Formula; Symmetry; Case; experiment; Method; Remark; Result
monoclinic Zr3ZnIn; P21/m; -; -; DFT-r2SCAN; -; N(E_F) 0.57 per eV per atom
ScGaO3; C2/m; temperature: 300; -; Boltzmann equation in the hybrid HSE06; -; "HSE06-BTE ⟨κ_l⟩ at 300 K 22.38 W/(m K); phonon thermal conductivity κ_ph in the direction where it is lowest, from the Boltzmann equation with HSE06 at 300 K 15.20 W/(m K); HSE06 Boltzmann-transport lattice thermal conductivity anisotropy (highest/lowest direction) at 300 K 2.15; avg. phonon linewidth/frequency (300 K, BTE, HSE06) 1.00 %; relative coherence contribution to the lattice thermal conductivity at 300 K (BTE, HSE06) 1.37 %"
rhombohedral Li6LaAs3 (01-18); R-3m; -; -; DFT-r2SCAN; -; specific surface energy 0.6 J m⁻²
rhombohedral NaSc7Zr2N10; R3m; -; -; DFT (LDA); -; "ρ_calc 4.83 g/cc; formation energy with respect to competing phases 45 meV per atom; DOS at the Fermi level 0.03 per eV per atom"
monoclinic Na2ZnGeO4 (011); Pc; -; -; r2SCAN+rVV10; may be polar; specific surface energy 0.9 J m⁻²
brannerite-type magnesium metavanadate; -; -; -; DFT-r2SCAN; -; "Δa/a_0 in percent at a ΔV/V_0 of 1% 0.28; axial strain ε_b (%) at a volume strain of 1% -0.11; axial strain ε_c (%) at a volume strain of 1% 0.49"
Ga2Te5; Cmc21; sheet, 2 layers; -; PET-OMat-S+D3(BJ) (machine-learned potential); -; cleavage energy E_cl 0.4 J m⁻²
tetragonal Hf2NiZnN (100); P4/nmm; 13.6 Å thick film; -; DFT-r2SCAN; -; specific surface energy 1.7 J m⁻²
monoclinic BaSrMo2O8; Pm; -0.8% equibiaxial strain in (100); unstrained BaSrMo2O8 (alloy, I41/a): highest zone-centre phonon = 892 cm⁻¹ (FT-Raman); PET-OMAD-S (machine-learned potential); without LO-TO splitting; highest-frequency Γ mode without LO–TO splitting 902 cm-1
hexagonal rubidium cobalt trichloride; P63/mmc; T/K = 300; -; r2SCAN+U+rVV10; -; "percentage ratio of third-order to harmonic forces under classical thermal sampling 26; % of heat-carrying phonon scattering from 4ph processes 20; coherence contribution to lattice thermal conductivity in percent 15"
tetragonal Ba4Bi2Te (312); I-42d; -; -; r2SCAN+rVV10; -; specific surface energy 0.6 J m⁻²
AlP(111)A/YCuS2(001); -; -; -; r2SCAN+rVV10 with HSE06 band edges; -; "hole barrier from AlP into YCuS2 1.00 eV; electron barrier from YCuS2 into AlP 0.616 eV"
trigonal CaPbCr2O8; P-3m1; -; -; DFT-r2SCAN; -; "lead 6s occupation number per atom 1.9; occupied Pb 6s band center relative to the valence band maximum -5.14 eV; lead 6p occupation number per atom 0.7; occupied Pb 6p band center relative to the valence band maximum -3.29 eV; chromium 3d occupation number per atom 3.9; occupied Cr 3d band center relative to the valence band maximum -3.71 eV"
Pt2Zn; P2/m; -; -; DFT-r2SCAN; -; "volume-specific absorption cross-section σ_abs/V of a small sphere in H₂O (400–700 nm) 17 μm²/μm³; volume-specific absorption cross-section σ_abs/V of a small sphere in H₂O (700–1350 nm) 4.2 μm²/μm³"
orthorhombic Ce(SO4)2·4H2O; Fddd; -; -; r2SCAN+rVV10; -; E_f -1.6 eV/atom
InP(111)A on an AlSb(111)B substrate, lattice match 3; -; -; -; r2SCAN+rVV10; -; "work of separation 2.13 J m⁻²; minimum distance across the interface 2.47 Å; interface dipole potential step -0.35 eV"